Simulation summary

## gadolinium borate (GdBO3) (P2_1/c, #14)
r2SCAN results
site magnetic moment (max.): 6.87 μ_B
magnetic polarization J: 0.00 T
energy gain of the FM state over the most stable alternative spin configuration: -1 meV per magnetic atom
experimental value: GdBO3 (C2/c): saturation moment per atom 1.32 μB (powder, 2 K, magnetisation saturated in 9 T)

## Ni3Pt5Zn2 (Cmmm, #65)
r2SCAN results
site magnetic moment (max.): 0.90 μ_B
magnetic polarization J: 0.29 T
spin polarization ratio at the Fermi energy (absolute value): 55 %
energy gain of the FM state over the most stable alternative spin configuration: 4 meV per magnetic atom

## potassium tetrafluoroargentate(II) (K2AgF4) (I4/mmm, #139)
r2SCAN results
remark: the magnetic order is undecided
site magnetic moment (max.): 0.19 μ_B
magnetic polarization J: 0.03 T
spin polarization ratio at the Fermi energy (absolute value): 75 %
energy gain of the FM state over the most stable alternative spin configuration: 0.0 meV per magnetic atom

## Li3Ru5Si2 (R-3m, #166)
r2SCAN results
site magnetic moment (max.): 1.04 μ_B
magnetic polarization J: 0.00 T
spin polarization ratio at the Fermi energy (absolute value): 0.0 %
energy gain of the FM state over the most stable alternative spin configuration: -4 meV per magnetic atom

## Ce2Mn9Al8 (R-3m, #166)
r2SCAN results
site magnetic moment (max.): 3.55 μ_B
magnetic polarization J: 0.37 T
spin polarization ratio at the Fermi energy (absolute value): 41 %

## Cr4GeS8 (F-43m, #216)
PBE results
site magnetic moment (max.): 2.31 μ_B
magnetic polarization J: 0.00 T
spin polarization ratio at the Fermi energy (absolute value): 0.0 %
energy gain of the FM state over the most stable alternative spin configuration: -46 meV per magnetic atom

## LiCrF6 (R-3, #148)
r²SCAN+U results
remark: the magnetic order is undecided
site magnetic moment (max.): 0.87 μ_B
magnetic polarization J: 0.13 T
energy gain of the FM state over the most stable alternative spin configuration: 1 meV per magnetic atom

## CsMnHfAsS2 (Cmcm, #63)
r2SCAN results
site magnetic moment (max.): 3.71 μ_B
magnetic polarization J: 0.00 T
energy gain of the FM state over the most stable alternative spin configuration: -178 meV per magnetic atom

## SrCdFe2O6 (P2_1, #4)
r2SCAN results
site magnetic moment (max.): 3.47 μ_B
magnetic polarization J: 0.00 T
spin polarization ratio at the Fermi energy (absolute value): 0.0 %
energy gain of the FM state over the most stable alternative spin configuration: -8 meV per magnetic atom

## K2NiF4-type La2NiO4
r²SCAN+rVV10 results
site magnetic moment (max.): 1.50 μ_B
magnetic polarization J: 0.00 T
energy gain of the FM state over the most stable alternative spin configuration: -212 meV per magnetic atom
experimental value: La2NiO4 (P42/ncm): ordered moment 1.7 μB (for Ni, roughly)

## tetragonal rutile vanadium dioxide
r2SCAN results
site magnetic moment (max.): 0.89 μ_B
magnetic polarization J: 0.40 T
spin polarization ratio at the Fermi energy (absolute value): 100 %

## SrCoO3 (P4/mbm)
r2SCAN results
site magnetic moment (max.): 2.23 μ_B
magnetic polarization J: 0.64 T
spin polarization ratio at the Fermi energy (absolute value): 11 %
energy gain of the FM state over the most stable alternative spin configuration: 16 meV per magnetic atom
experimental value: SrCoO3 (cubic perovskite, Pm-3m): ordered moment 2.1 μB (polycrystal, for Co, electrochemical synthesis), saturation moment per atom 0.5 μB